formula & space group & system & method & remark & result & measured \\
\hline
Hf4Fe & I4/m & - & PBEsol+DMFT & - & electronic heat capacity coefficient γ 19.565 mJ/(mol K²) & - \\
vanadium disulfide (VS2) & No. 186 & - & PBEsol+DMFT & - & electronic heat capacity coefficient γ 7.980 mJ/(mol K²) & - \\
NpPtK2O6 & No. 139 & - & DFT (r2SCAN) & - & energy above hull 115 meV/atom; cohesive energy 4.86 eV/atom; states at Fermi level 0.41 per eV per atom; unenhanced Sommerfeld coefficient 9.7 mJ/(mol K²); density 6.29 g/cm³; formation energy with spin-orbit coupling -2.029 eV/atom & - \\
co-substituted AuSn4 (Cu on 2/4 Au sites, Zn on 5/16 Sn sites) & - & - & DFT (r2SCAN) & it fails the test of stability & volume change on forming from the elements 4.34 %; heat of formation -0.0180 eV/atom; energy above competing phases 0.072 eV/atom & - \\
eskolaite (chromia) (Cr2O3) & - & - & r²SCAN+U & - & isochoric heat capacity (50 K) 4.0 J/(mol K); isochoric heat capacity (100 K) 21.5 J/(mol K); isochoric heat capacity (200 K) 62.5 J/(mol K); isochoric heat capacity (298 K) 87.5 J/(mol K); isochoric heat capacity (600 K) 113.5 J/(mol K); isochoric heat capacity (1000 K) 120.5 J/(mol K) & heat capacity = 118.7 J/(mol K) (corundum, 298 K) \\
La2Ag4GaAl3 & P-4m2 & - & DFT (r2SCAN) & - & energy above hull 62 meV/atom; cohesive energy 3.67 eV/atom; states at Fermi level 0.62 per eV per atom; unenhanced Sommerfeld coefficient 14.5 mJ/(mol K²); density 6.70 g/cm³ & - \\
RhHf5 & No. 12 & - & PBEsol+DMFT & - & electronic heat capacity coefficient γ 15.258 mJ/(mol K²) & - \\
pyrite-type ruthenium disulfide (RuS2) & No. 205 & at 3 GPa & DFT (PBEsol) & - & lowest optical phonon at the zone centre (negative if imaginary) 182.0 cm⁻¹; mean linear thermal expansion coefficient at 300 K 5.424 10⁻⁶/K; mean Grüneisen parameter at 300 K 1.453; heat capacity at constant pressure at 300 K 61.62 J/(mol K); entropy at 298.15 K 54.45 J/(mol K) & RuS2 (Pa-3) at ambient pressure: heat capacity = 60.81 J/(mol K) (powder, 298.15 K, adiabatic calorimetry), standard entropy = 56.04 J/(mol K) (powder, 298.15 K, adiabatic calorimetry) \\
Pd3Se2 & Cmcm & on the lattice of Ni3Se2 & PBEsol+DMFT & - & electronic heat capacity coefficient γ 5.720 mJ/(mol K²) & - \\
Al5MgS8 & No. 216 & - & DFT (r2SCAN) & - & energy above hull 76 meV/atom; cohesive energy 4.31 eV/atom; states at Fermi level 0.17 per eV per atom; unenhanced Sommerfeld coefficient 5.6 mJ/(mol K²); density 2.67 g/cm³ & - \\
IrCoTiMg & No. 216 & - & DFT (r2SCAN) & - & energy above hull 27 meV/atom; cohesive energy 5.08 eV/atom; states at Fermi level 0.32 per eV per atom; unenhanced Sommerfeld coefficient 3.00 mJ/(mol K²); density 9.60 g/cm³; formation energy with spin-orbit coupling -0.509 eV/atom & - \\
RhY2Si & No. 38 & - & r²SCAN, harmonic & - & ratio of the lowest phonon gap's upper edge to its lower (1 if there is no gap) by r2SCAN 1.3; zero-point energy by r2SCAN 28.9 meV per atom; vibrational entropy at 298 K by r2SCAN 142.8 J/(mol K) & - \\
In3Rh & No. 136 & - & DFT (r2SCAN) & - & vibrational entropy (50 K) 33.6 J/(mol K); vibrational entropy (100 K) 77.6 J/(mol K); vibrational entropy (200 K) 137.6 J/(mol K); vibrational entropy (298 K) 175.6 J/(mol K); vibrational entropy (600 K) 244.0 J/(mol K); vibrational entropy (1000 K) 294.8 J/(mol K) & - \\
AlMn6Ge & No. 200 & - & DFT (r2SCAN) & - & energy above hull 74 meV/atom; cohesive energy 3.45 eV/atom; states at Fermi level 0.56 per eV per atom; unenhanced Sommerfeld coefficient 10.56 mJ/(mol K²); density 6.28 g/cm³ & - \\
Co6Ti2B & No. 225 & - & PBEsol+DMFT & - & electronic heat capacity coefficient γ 30.141 mJ/(mol K²) & - \\
SnPd7 & No. 225 & - & PBEsol+DMFT & - & electronic heat capacity coefficient γ 17.064 mJ/(mol K²) & - \\